Calculations on UO2F2 [R-3m] with rVV10+SOC yield an atomic volume of 15.6 Å³/atom. Measurements on it find a volume of 16.03 Å³/atom (diffraction).

With DFT-r2SCAN, we obtain for Ca2SiO4 [C2/c] an atomic volume of 13.5 Å³/atom. In experiments on Ca2SiO4 (P21/c), the volume is 12.33 Å³/atom (diffraction).